DFT results

## Li4Mg2HgGa (space group P-4m2)
r2SCAN meta-GGA results
distance to the convex hull: 7 meV per atom
cohesive energy of the solid: 1.90 eV per atom
electronic DOS g(EF): 0.29 per eV per atom
Sommerfeld constant without mass enhancement: 5.44 mJ/(mol K²)
volumetric mass density: 4.07 g/cm^3
energy of formation including the spin-orbit interaction: -0.291 eV per atom

## strontium copper scandium selenide (SrCuScSe3) (space group Cmcm, #63)
r2SCAN meta-GGA results
vibrational contribution to the entropy at 50 K: 27.6 J/(mol K)
vibrational contribution to the entropy at 100 K: 84.6 J/(mol K)
vibrational contribution to the entropy at 200 K: 170.4 J/(mol K)
vibrational contribution to the entropy at 298 K: 226.8 J/(mol K)
vibrational contribution to the entropy at 600 K: 328.8 J/(mol K)
vibrational contribution to the entropy at 1000 K: 405.0 J/(mol K)

## Zr3Ti2Ga3 intermetallic (space group P63/mcm, #193)
r2SCAN meta-GGA results
vibrational contribution to the entropy at 50 K: 18.4 J/(mol K)
vibrational contribution to the entropy at 100 K: 77.6 J/(mol K)
vibrational contribution to the entropy at 200 K: 183.2 J/(mol K)
vibrational contribution to the entropy at 298 K: 256.0 J/(mol K)
vibrational contribution to the entropy at 600 K: 391.2 J/(mol K)
vibrational contribution to the entropy at 1000 K: 492.0 J/(mol K)

## TbRu3B2 (space group P6/mmm)
r2SCAN meta-GGA results
distance to the convex hull: 3 meV per atom
electronic DOS g(EF): 0.59 per eV per atom
Sommerfeld constant without mass enhancement: 8.40 mJ/(mol K²)
volumetric mass density: 10.24 g/cm^3

## Ti2Sn intermetallic (space group P-62m, #189)
PBEsol+DMFT results
linear specific heat coefficient γ: 11.802 mJ/(mol K²)

## amorphous Ta74Mg19Al7 oxide
r2SCAN+rVV10 results
remark: a learned potential made the glass
S_vib at room temperature: 2.33 k_B per atom
zero-point vibrational energy: 73.2 meV per atom

## CaPdGa2Si (space group Cmcm)
r2SCAN meta-GGA results
distance to the convex hull: 0.0 meV per atom
cohesive energy of the solid: 3.94 eV per atom
electronic DOS g(EF): 0.30 per eV per atom
Sommerfeld constant without mass enhancement: 3.55 mJ/(mol K²)
volumetric mass density: 5.65 g/cm^3

## LaAl2Si2 (space group P-3m1)
a learned potential, quasi-harmonic to first order, at constant pressure, on a structure that the potential relaxed and DFT didn't results
Cp at room temperature (MLIP): 112.0 J/(mol K)

## ruthenium dioxide (RuO2) (space group P42/mnm, #136), under +3.38% shear between [100] and [001]
PBEsol+DMFT results
linear specific heat coefficient γ: 14.073 mJ/(mol K²)
experiment: RuO2 (P42/mnm): Sommerfeld coefficient 5.13 mJ/(mol K²) (from 1.1 to 10 K, from the heat capacity, on a single crystal)

## BaAlSn3 intermetallic (space group Cmcm, #63)
r2SCAN meta-GGA results
distance to the convex hull: 42 meV per atom
cohesive energy of the solid: 3.46 eV per atom
electronic DOS g(EF): 0.34 per eV per atom
Sommerfeld constant without mass enhancement: 4.05 mJ/(mol K²)
volumetric mass density: 5.80 g/cm^3
energy of formation including the spin-orbit interaction: -0.376 eV per atom

## LiSmO2 (space group P21/c)
r2SCAN meta-GGA results
vibrational contribution to the entropy at 50 K: 4.4 J/(mol K)
vibrational contribution to the entropy at 100 K: 18.4 J/(mol K)
vibrational contribution to the entropy at 200 K: 50.4 J/(mol K)
vibrational contribution to the entropy at 298 K: 79.2 J/(mol K)
vibrational contribution to the entropy at 600 K: 140.0 J/(mol K)
vibrational contribution to the entropy at 1000 K: 189.2 J/(mol K)

## cadmium sulfide (CdS) (space group R3m, #160)
r2SCAN+rVV10 results
vibrational contribution to the entropy at 50 K: 13.8 J/(mol K)
vibrational contribution to the entropy at 100 K: 30.0 J/(mol K)
vibrational contribution to the entropy at 200 K: 55.6 J/(mol K)
vibrational contribution to the entropy at 298 K: 73.2 J/(mol K)
vibrational contribution to the entropy at 600 K: 106.8 J/(mol K)
vibrational contribution to the entropy at 1000 K: 132.0 J/(mol K)
experiment: CdS (wurtzite, P63mc): standard entropy 71 J/(mol K) (298 K)

## Ac2HgIn (space group Pmma)
r2SCAN, harmonic results
r2SCAN ratio of the top to the bottom of the first phonon gap (1 if gapless): 1
r2SCAN zero-point vibrational energy: 11.1 meV per atom
S_vib(298 K, r2SCAN): 235.2 J/(mol K)

## Y2NbRh3 intermetallic (space group R-3m, #166)
r2SCAN meta-GGA results
distance to the convex hull: 0.0 meV per atom
cohesive energy of the solid: 5.92 eV per atom
electronic DOS g(EF): 0.47 per eV per atom
Sommerfeld constant without mass enhancement: 6.66 mJ/(mol K²)
volumetric mass density: 8.59 g/cm^3

## Y8Pd2Cu (space group C2/m)
r2SCAN meta-GGA results
distance to the convex hull: 60 meV per atom
cohesive energy of the solid: 4.43 eV per atom
electronic DOS g(EF): 0.98 per eV per atom
Sommerfeld constant without mass enhancement: 25.4 mJ/(mol K²)
volumetric mass density: 5.61 g/cm^3

## bismuth manganese selenide (BiMnSe3) (space group P21/m, #11)
r2SCAN+rVV10 results
vibrational contribution to the entropy at 50 K: 40.0 J/(mol K)
vibrational contribution to the entropy at 100 K: 94.0 J/(mol K)
vibrational contribution to the entropy at 200 K: 169.0 J/(mol K)
vibrational contribution to the entropy at 298 K: 216.0 J/(mol K)
vibrational contribution to the entropy at 600 K: 302.0 J/(mol K)
vibrational contribution to the entropy at 1000 K: 365.5 J/(mol K)

## Ga2S2Te (space group Cc, #9)
r2SCAN+rVV10 results
vibrational contribution to the entropy at 50 K: 23.0 J/(mol K)
vibrational contribution to the entropy at 100 K: 61.0 J/(mol K)
vibrational contribution to the entropy at 200 K: 123.0 J/(mol K)
vibrational contribution to the entropy at 298 K: 167.0 J/(mol K)
vibrational contribution to the entropy at 600 K: 250.0 J/(mol K)
vibrational contribution to the entropy at 1000 K: 312.5 J/(mol K)

## Ge3SiTi2 (space group C2221, #20)
r2SCAN meta-GGA results
vibrational contribution to the entropy at 50 K: 9.0 J/(mol K)
vibrational contribution to the entropy at 100 K: 43.8 J/(mol K)
vibrational contribution to the entropy at 200 K: 114.6 J/(mol K)
vibrational contribution to the entropy at 298 K: 166.8 J/(mol K)
vibrational contribution to the entropy at 600 K: 266.4 J/(mol K)
vibrational contribution to the entropy at 1000 K: 342.0 J/(mol K)

## Y4MgNi intermetallic (space group F-43m, #216)
r2SCAN meta-GGA results
distance to the convex hull: 0.0 meV per atom
cohesive energy of the solid: 3.99 eV per atom
electronic DOS g(EF): 1.08 per eV per atom
Sommerfeld constant without mass enhancement: 15.30 mJ/(mol K²)
volumetric mass density: 4.52 g/cm^3

## sodium barium niobium oxide (NaBaNb2O6) (space group P4/mmm, #123)
PBEsol+DMFT results
linear specific heat coefficient γ: 6.15 mJ/(mol K²)

## Ta4Nb2C3 (space group P31m)
PBEsol+DMFT results
linear specific heat coefficient γ: 5.238 mJ/(mol K²)

## La2TiCo16 intermetallic (space group R3m, #160)
r2SCAN meta-GGA results
distance to the convex hull: 29 meV per atom
cohesive energy of the solid: 4.67 eV per atom
electronic DOS g(EF): 0.85 per eV per atom
Sommerfeld constant without mass enhancement: 38.0 mJ/(mol K²)
volumetric mass density: 8.28 g/cm^3

## Co2PtNi3 (space group R-3m)
PBEsol+DMFT results
linear specific heat coefficient γ: 116.58 mJ/(mol K²)

## ReSe3TeV (space group Pm, #6)
PBEsol+DMFT results
linear specific heat coefficient γ: 4.944 mJ/(mol K²)